Simulation summary

Within optB88-vdW, Ti3PbB (No. 221) is found to have a density of electronic states g(E) within roughly 0.2 eV on either side of the Fermi level of 0.812 states/eV per atom. Within PBEsol, Mg2Cu3P (No. 166) is found to have a density of electronic states g(E) within roughly 0.2 eV on either side of the Fermi level of 0.261 states/eV per atom, a modulus of rigidity (Hill average) of 58.55 GPa, a VRH Young's modulus of 148.1 GPa, an elastic stiffness c11 of 192.5 GPa, an elastic stiffness c12 of 63.67 GPa and an elastic stiffness c13 of 58.31 GPa. CuAl2-type FeGe2 (under biaxial strain of +0.8% in the (110) plane) was studied in LDA, where its density of electronic states g(E) within roughly 0.2 eV on either side of the Fermi level equals 0.558 states/eV per atom, its spin polarisation near the Fermi level equals -22.36 % and its maximum spin magnetic moment on a single atom equals 1.214 μ_B. In the lab, unstrained FeGe2 (tetragonal Al2Cu type, I4/mcm) shows an ordered moment of 1.2 μB (for Fe). The (100) surface of beta-NiAs2 (4.7 Å thick) was studied in r2SCAN+rVV10, where its density of electronic states g(E) within roughly 0.2 eV on either side of the Fermi level equals 0.605 states/eV per atom. ZrVSe4 (No. 12) was studied in LDA, where its density of electronic states g(E) within roughly 0.2 eV on either side of the Fermi level equals 0.655 states/eV per atom, its spin polarisation near the Fermi level equals 79.29 % and its maximum spin magnetic moment on a single atom equals 1.166 μ_B. Within PBEsol, BaZnSi (P63/mmc) is found to have a density of electronic states g(E) within roughly 0.2 eV on either side of the Fermi level of 0.349 states/eV per atom. β-ZrSi was studied in N12-SX, where its density of electronic states g(E) within roughly 0.2 eV on either side of the Fermi level equals 0.197 states/eV per atom and its mean Fermi velocity ⟨vF⟩ equals 6.292 10⁵ m/s. ordered As2S0.5Se2.5 (No. 12) was studied in PBEsol, where its density of electronic states g(E) within roughly 0.2 eV on either side of the Fermi level equals 0.165 states/eV per atom. Within r2SCAN+rVV10, Nb6AlSnC2 (No. 225) is found to have a density of electronic states g(E) within roughly 0.2 eV on either side of the Fermi level of 1.396 states/eV per atom. Within WC, FeCo2AlC (No. 123) (+2% (100) biaxial strain, out-of-plane dimension fixed) is found to have a density of electronic states g(E) within roughly 0.2 eV on either side of the Fermi level of 0.787 states/eV per atom, a spin polarisation near the Fermi level of -40.41 % and a maximum spin magnetic moment on a single atom of 0.807 μ_B. Within TM, B4N2PBi (No. 8) is found to have a density of electronic states g(E) within roughly 0.2 eV on either side of the Fermi level of 0.257 states/eV per atom. Within PBEsol, Al5N3PAs (No. 160) is found to have a density of electronic states g(E) within roughly 0.2 eV on either side of the Fermi level of 0.171 states/eV per atom. KHg4Bi3 (No. 123) (under biaxial strain of -4.5% in the (001) plane) was studied in r²SCAN (remark: doubtful), where its density of electronic states g(E) within roughly 0.2 eV on either side of the Fermi level equals 0.442 states/eV per atom. Within SG4, BaCuAlSi2 (No. 119) is found to have a density of electronic states g(E) within roughly 0.2 eV on either side of the Fermi level of 0.234 states/eV per atom, a modulus of rigidity (Hill average) of 46.26 GPa, a VRH Young's modulus of 116.5 GPa, an elastic stiffness c11 of 141.8 GPa, an elastic stiffness c12 of 38.52 GPa and an elastic stiffness c13 of 58.27 GPa. ordered LaSn0.25Ge0.75 (No. 8) (under biaxial strain of -1% in the (010) plane) was studied in HSE12s, where its density of electronic states g(E) within roughly 0.2 eV on either side of the Fermi level equals 0.667 states/eV per atom, its energy difference ΔE with respect to the unstrained lattice equals 2.756 meV per atom and its mean in-plane normal stress in the tension-positive convention equals -1.517 GPa. Within vdW-DF3-opt2, LaPt5Al2 (No. 139) is found to have a density of electronic states g(E) within roughly 0.2 eV on either side of the Fermi level of 0.287 states/eV per atom. Zr2AgAl (No. 139) was studied in AM05, where its density of electronic states g(E) within roughly 0.2 eV on either side of the Fermi level equals 0.925 states/eV per atom and its mean Fermi velocity ⟨vF⟩ equals 4.219 10⁵ m/s. Within PBEsol+SOC, CrPt6Pb (No. 123) is found to have a density of electronic states g(E) within roughly 0.2 eV on either side of the Fermi level of 1.002 states/eV per atom, a maximum spin magnetic moment on a single atom of 2.634 μ_B and a maximum absolute local orbital moment of 0.197 μ_B. Within r²SCAN, BaRh2In (No. 166) is found to have a density of electronic states g(E) within roughly 0.2 eV on either side of the Fermi level of 0.707 states/eV per atom, a mean Fermi velocity ⟨vF⟩ of 3.836 10⁵ m/s, an intraband plasma frequency ωp (isotropic average) of 3.680 eV, a Drude plasma frequency for light polarized in the basal plane of 4.308 eV, an ωp ∥ c of 1.871 eV and an orientation-averaged ρλ product of 16.32 10⁻¹⁶ Ω m². Rh2PtSn (No. 123) was studied in r²SCAN, where its density of electronic states g(E) within roughly 0.2 eV on either side of the Fermi level equals 0.723 states/eV per atom, its mean Fermi velocity ⟨vF⟩ equals 3.977 10⁵ m/s, its intraband plasma frequency ωp (isotropic average) equals 4.809 eV, its Drude plasma frequency for light polarized in the basal plane equals 4.615 eV, its ωp ∥ c equals 5.176 eV and its orientation-averaged ρλ product equals 9.525 10⁻¹⁶ Ω m². CsCl-type TiRu (ε_[111] = -1.5%, uniaxial) was studied in HSEsol, where its density of electronic states g(E) within roughly 0.2 eV on either side of the Fermi level equals 0.159 states/eV per atom, its mean Fermi velocity ⟨vF⟩ equals 9.192 10⁵ m/s, its energy difference ΔE with respect to the unstrained lattice equals 3.406 meV per atom and its axial stress under uniaxial loading (tensile positive) equals -4.894 GPa. C15 TiCo2 (No. 227) (+5.4% [001]/[110] shear strain) was studied in SG4, where its density of electronic states g(E) within roughly 0.2 eV on either side of the Fermi level equals 1.401 states/eV per atom, its energy difference ΔE with respect to the unstrained lattice equals 14.81 meV per atom and its shear stress σs equals 7.420 GPa. Mg3RhGa2 (No. 71) (ε_[100] = -1%, uniaxial) was studied in r2SCAN+SOC, where its density of electronic states g(E) within roughly 0.2 eV on either side of the Fermi level equals 0.437 states/eV per atom, its energy difference ΔE with respect to the unstrained lattice equals 0.088 meV per atom and its axial stress under uniaxial loading (tensile positive) equals -0.137 GPa. Within vdW-DF-cx, Si2Sn (No. 129) is found to have a density of electronic states g(E) within roughly 0.2 eV on either side of the Fermi level of 0.313 states/eV per atom.